With LDA, we obtain for a neutral vacancy on the aluminum sublattice (site 1 of 3) in ordered In₀.₄Al₀.₆P (Cm) (30-atom simulation cell) a calculated maximum gap around the Fermi energy of 0.273 eV and a calculated electronic gap between occupied and empty levels of 0.000 eV.
With DSH, we obtain for S substituting for O in Sr2OBr2 (Ibam) (1 in 6) a calculated maximum gap around the Fermi energy of 5.357 eV and a calculated electronic gap between occupied and empty levels of 5.357 eV.
With B3PW91, we obtain for In₃Al₅PAs₇ (R3m) a calculated maximum gap around the Fermi energy of 1.772 eV and a calculated electronic gap between occupied and empty levels of 1.772 eV.
With LDA, we obtain for AgHS (Ama2) a calculated maximum gap around the Fermi energy of 0.714 eV and a calculated electronic gap between occupied and empty levels of 0.714 eV.
With PBE0, we obtain for a neutral aluminum-on-indium antisite defect in InAlB₂N₄ (Pm) (32-atom simulation cell) a calculated maximum gap around the Fermi energy of 4.643 eV and a calculated electronic gap between occupied and empty levels of 4.643 eV.
With r2SCANh, we obtain for bromine-site sulfur (next to 1 Li) in LiSnBr₃ (P1̄) (site fraction 1/18) a calculated maximum gap around the Fermi energy of 1.607 eV, a calculated electronic gap between occupied and empty levels of 1.083 eV, a total spin magnetic moment of the cell of 1 μ_B and a largest atomic spin magnetic moment of 0.237 μ_B.
With DD-r2SCANH, we obtain for sodium-site lithium in double perovskite NaMgLaTeO₆ (site fraction 1/4) a calculated maximum gap around the Fermi energy of 5.793 eV and a calculated electronic gap between occupied and empty levels of 5.793 eV.
With HSE12, we obtain for MnS₂O₆F₂ (P3̄) a calculated maximum gap around the Fermi energy of 6.827 eV, a calculated electronic gap between occupied and empty levels of 6.827 eV and a largest atomic spin magnetic moment of 4.491 μ_B.
Calculations on mercury-site zinc in CdHg₃Se₃Te (R3m) (site fraction 1/12) with HSE yield a calculated maximum gap around the Fermi energy of 0.285 eV and a calculated electronic gap between occupied and empty levels of 0.285 eV.
Calculations on a sheet of WMoS₃Se with HSE yield a calculated maximum gap around the Fermi energy of 2.266 eV and a calculated electronic gap between occupied and empty levels of 2.266 eV.
With HSE, we obtain for a neutral native cadmium interstitial in Cd₄HgZnS₆ (P3m1) (36-atom simulation cell) a calculated maximum gap around the Fermi energy of 1.330 eV and a calculated electronic gap between occupied and empty levels of 1.330 eV.
Calculations on ordered Ga₀.₇₅Al₀.₂₅N (R3m) with HSE yield a calculated maximum gap around the Fermi energy of 3.493 eV and a calculated electronic gap between occupied and empty levels of 3.493 eV. Experimentally, Ga0.75Al0.25N (alloy, amorphous) has an optical gap of 4.1 eV (film, from transmission cutoff near 300 nm, UV-visible transmission).
Calculations on aluminum-site zinc in SrAl₂S₄ (Cccm) (site fraction 1/12) with CAM-B3LYP yield a calculated maximum gap around the Fermi energy of 4.636 eV, a total spin magnetic moment of the cell of 1 μ_B and a largest atomic spin magnetic moment of 0.296 μ_B.
With HSE, we obtain for titanium-site tellurium in Ruddlesden-Popper Sr₂TiO₄ (I4/mmm) (site fraction 1/5) a calculated maximum gap around the Fermi energy of 2.150 eV and a calculated electronic gap between occupied and empty levels of 1.782 eV. In experiments on undoped Sr2TiO4 (Ruddlesden-Popper n=1 layered perovskite, tetragonal, I4/mmm), the band gap is 3.33 eV (powder, UV-Vis diffuse reflectance).
Calculations on lead-site tin (next to 6 S) in ordered PbS₀.₇₅Se₀.₂₅ (R3̄m) (site fraction 1/16) with DD-r2SCANH yield a calculated maximum gap around the Fermi energy of 0.643 eV and a calculated electronic gap between occupied and empty levels of 0.643 eV.
With DSH+SOC, we obtain for SrAg₂GeS₃Se (P1) a calculated maximum gap around the Fermi energy of 1.724 eV and a calculated electronic gap between occupied and empty levels of 1.724 eV.
With DD-RSH-CAM, we obtain for LiCa₂TcH₆ (Fm3̄m) a calculated maximum gap around the Fermi energy of 4.292 eV and a calculated electronic gap between occupied and empty levels of 4.292 eV.
Calculations on a neutral native iron interstitial in ZnFePO₅ (P1̄) (32-atom simulation cell) with HISS (remark: doubtful) yield a calculated maximum gap around the Fermi energy of 0.827 eV.
With r2SCAN+SOC, we obtain for mercury-site aluminum in BeHgS₂ (P4̄m2) (site fraction 1/8) a calculated maximum gap around the Fermi energy of 1.608 eV and a calculated electronic gap between occupied and empty levels of 0.000 eV.
Calculations on Pb₃Zn₃V₂TeO₁₄ (P321) with HSE yield a calculated maximum gap around the Fermi energy of 4.415 eV and a calculated electronic gap between occupied and empty levels of 4.415 eV. Experimentally, it has a band gap of 3.68 eV (trigonal).
Calculations on a neutral vacancy on the magnesium sublattice (site 1 of 2) in Mg₂CdZn₄O₇ (Cm) (28-atom simulation cell) with HSE12s (remark: doubtful: the cell, or its vacuum, may be too small for this result) yield a calculated maximum gap around the Fermi energy of 0.835 eV.
With HSE, we obtain for oxygen-site chlorine in ilmenite-type NiTiO₃ (site fraction 1/24) (remark: not the ground state; doubtful) a calculated maximum gap around the Fermi energy of 2.820 eV, a calculated electronic gap between occupied and empty levels of 0.836 eV, a total spin magnetic moment of the cell of 15 μ_B and a largest atomic spin magnetic moment of 1.722 μ_B.
Calculations on a neutral vacancy on the sulfur sublattice (site 3 of 4) in SnPt₂S₄Se₂ (P3m1) (36-atom simulation cell) with HSE06+D3 yield a calculated maximum gap around the Fermi energy of 1.435 eV and a calculated electronic gap between occupied and empty levels of 1.435 eV.
Calculations on Se substituting for Te in Li8N2Te (I41md) (1 in 4) with WC yield a calculated maximum gap around the Fermi energy of 2.294 eV and a calculated electronic gap between occupied and empty levels of 2.294 eV.
Calculations on a neutral vacancy on the copper sublattice in a sheet of CuF₃ (32-atom simulation cell) with HSE yield a calculated maximum gap around the Fermi energy of 2.557 eV.
With r²SCAN, we obtain for a neutral O vacancy (next to 3 Si and 1 Zn) in Zn2Si3O8 (C2/m) (39-atom cell) a calculated maximum gap around the Fermi energy of 3.480 eV and a calculated electronic gap between occupied and empty levels of 3.480 eV.
Calculations on sulfur-site fluorine (next to 2 Hf and 1 Zr) in a sheet of HfZrS₂Se₂ (site fraction 1/12) with HSE (remark: doubtful: the k-mesh, or the interpolation on it, may be too coarse) yield a calculated maximum gap around the Fermi energy of 1.541 eV.
With HSE, we obtain for copper-site zinc (site 1 of 2) in Cu₂NiSnO₄ (P2/m) (site fraction 1/8) (remark: doubtful: the moment doesn't fit the electron count, so bands are partly filled on this k-mesh) a calculated maximum gap around the Fermi energy of 1.480 eV, a calculated electronic gap between occupied and empty levels of 0.000 eV, a total spin magnetic moment of the cell of 8 μ_B and a largest atomic spin magnetic moment of 1.738 μ_B.
Calculations on a neutral Mg vacancy (next to 1 S and 3 Te) in Mg2Zn5STe6 (R3m) (42-atom cell) with optPBE-vdW yield a calculated maximum gap around the Fermi energy of 0.684 eV and a calculated electronic gap between occupied and empty levels of 0.000 eV.
With BEEF-vdW, we obtain for KCuTe (P6₃/mmc) a calculated maximum gap around the Fermi energy of 0.765 eV and a calculated electronic gap between occupied and empty levels of 0.765 eV.
With HSE, we obtain for a neutral vacancy on the cadmium sublattice (site 2 of 3) in Cd₅HgTe₆ (R3) (24-atom simulation cell) (remark: doubtful) a calculated maximum gap around the Fermi energy of 1.094 eV, a total spin magnetic moment of the cell of 0.240 μ_B and a largest atomic spin magnetic moment of 0.042 μ_B.
Calculations on a sheet of BeSe with TASK yield a calculated maximum gap around the Fermi energy of 4.437 eV and a calculated electronic gap between occupied and empty levels of 4.437 eV.